Simulation summary

Crystal  Symmetry  System  Theory  Volume [Å³/atom]  observed
rhombohedral double perovskite MnLa2NiO6  -  -  GGA-PBEsol  11  -
Mo6Fe6C  Fd-3m  -  r²SCAN  13  -
Sn4AuAg3Ba2  P-4m2, No. 115  -  r²SCAN  27  -
CoSbF6  P-1, No. 2  -  r2SCAN+U+rVV10  13  -
K6Br5F  C2/m  -  r2SCAN+rVV10  32  -
AgZn5  Amm2  -  r²SCAN  15  -
PtW8  I4/mmm, No. 139  -  HSE  16  -
Ge3C  Imm2  -  HSE  17  -
AsCl3  R-3, No. 148  under 6 GPa pressure  MACE-MPA-0+D3(BJ) (machine-learned potential)  22  -
Zn2HgCs2Br6  P-1, No. 2  -  r2SCAN+rVV10  37  -
AlRhCe  Pnma, No. 62  -  r²SCAN  20  -
GeSeS  P2_1/c, No. 14  -  r2SCAN+D4  26  -
GaV4C2Sb  P-6m2, No. 187  -  r²SCAN  13  -
TiHfN2S  I4mm, No. 107  (001) biaxial strain, ε = +0.5%  LC-ωPBE+SOC  18  -
In2CuCa  Cmcm, No. 63  under 2 GPa pressure  HSE  22  In2CuCa (Cmcm) at ambient pressure: volume = 22.09 Å³/atom (diffraction)
half-Heusler GaPtTa  -  -  GGA-PBEsol  18  -
Pb2Pd3S2  I2_13, No. 199  -  r2SCAN+rVV10  21  -
Al4GaRh5  P4/mmm, No. 123  -  r²SCAN  13  -
AlGaPtRu  Pmmm, No. 47  -  r²SCAN  14  -
HfPt9In2  P4/mmm  -  r²SCAN  16  -
Al3ZnMg  P2_1/m, No. 11  -  r²SCAN  17  -
Y3Ni3Zn  Cmcm  -  r²SCAN  19  -
MnMg6S8  Fm-3m, No. 225  -  r²SCAN  18  -
Hg7Se6Te  R3m, No. 160  under 1.5 GPa pressure  MACE-MPA-0+D3(BJ) (machine-learned potential)  30  -